DFT results

Formula & Symmetry & System & Theory & Remark & Calculated VBM–CBM gap [eV] & measured \\
\hline
VMo2 & Cmcm & - & HSE & - & 0.00 & - \\
HfI2Cl2 & P2/c & - & HSE & - & 3.35 & - \\
ScRh2Ga3 & Cmcm & - & r²SCAN & - & 0.00 & - \\
ordered Cd0.5Zn0.5In2O4 & R3m & - & r2SCAN+rVV10 & - & 0.97 & - \\
Ba3CoN3 & P6_3/m & - & r²SCAN & - & 0.00 & - \\
Ag2CuTaTe4 & P-42m & at 1.5 GPa & HSE & - & 1.80 & - \\
RbCeS2 & R-3m & +6.75% shear strain between [11-20] and [0001] & B3PW91 & doubtful & 2.73 & - \\
TlAl2Br8 & C2/m & - & HSE & - & 0.26 & - \\
PaGeSe & I4/mmm & - & HSE & - & 0.00 & - \\
alpha-ZrI2 & P21/m & - & HSE & - & 0.65 & band gap 0.1 eV (α (β-MoTe2 type), approximate, electrical) \\
ordered GaTe0.5Se0.5 & P-3m1 & - & rev-vdW-DF2 & doubtful: the gap is so narrow that the bands may be crossed or inverted & 0.08 & GaTe0.5Se0.5 (alloy, monoclinic, C2/m): band gap 1.8 eV (nanostructure, photoluminescence) \\
C16H10HgN4O2 & P-1 & at 4.5 GPa & rVV10 & - & 1.37 & - \\
ordered ZrAsSe0.5S0.5 & Imm2 & - & HSE & - & 0.00 & - \\
CePuO5 & C2/c & - & HSE & - & 2.28 & - \\
KCdWTe2Cl3 & P3 & - & HSE & - & 1.53 & - \\
C11H11ClN4O2 & Cc & - & HSE & - & 4.09 & - \\
Ir2Au5 & C2/m & - & HISS & - & 0.00 & - \\
Rb3CePu2Se6 & C2/m & - & HSE & - & 2.04 & - \\
Li5Cu(PO4)(P2O7) & P-1 & - & r2SCAN+U & - & 2.36 & - \\
ordered Ga0.75Al0.25P0.625Sb0.375 & R3m & +1.6% biaxial strain in the (11-20) plane & MS-B86bl & - & 0.00 & - \\
ZnAlBO4 & I-4 & at 4 GPa & DD-r2SCANH & - & 8.25 & - \\
Hf4CN3(110) & P4/mmm & 11.3 Å film & HSE12s & - & 0.00 & - \\
Hf6In2N & P-3m1 & - & rev-vdW-DF2 & - & 0.00 & - \\
C3H10N10O & P-1 & - & HSE & - & 4.02 & - \\
ordered Cs0.5Rb0.375Na0.125Cl & R-3m & - & HSE & - & 6.13 & - \\
Ga2GeTe2 & P-3m1 & - & HSE & - & 0.82 & - \\
Ca2ZrSnO6 & Pmm2 & on the lattice of Pb2ZrSnO6 & HISS & - & 5.56 & - \\
Pb3(PO4)2 (lead phosphate) & C2/c & - & HSE & - & 4.64 & - \\
vacancy-ordered double perovskite rubidium hexachlorostannate & Fm-3m & -2% uniaxial strain along [001] & evGW0@r2SCAN & - & 5.72 & unstrained Rb2SnCl6 (Fm-3m): optical gap 4.42 eV (powder, diffuse reflectance) \\
InGa2P2As & I-4m2 & at 3 GPa & DD-RSH-CAM & - & 1.77 & - \\
Ba4B11O20F & Cmc2_1 & on the r2SCAN structure & G0W0 from HSE06 & - & 8.44 & - \\
BaSb2S4 & P2_1/c & - & HSE & - & 2.17 & - \\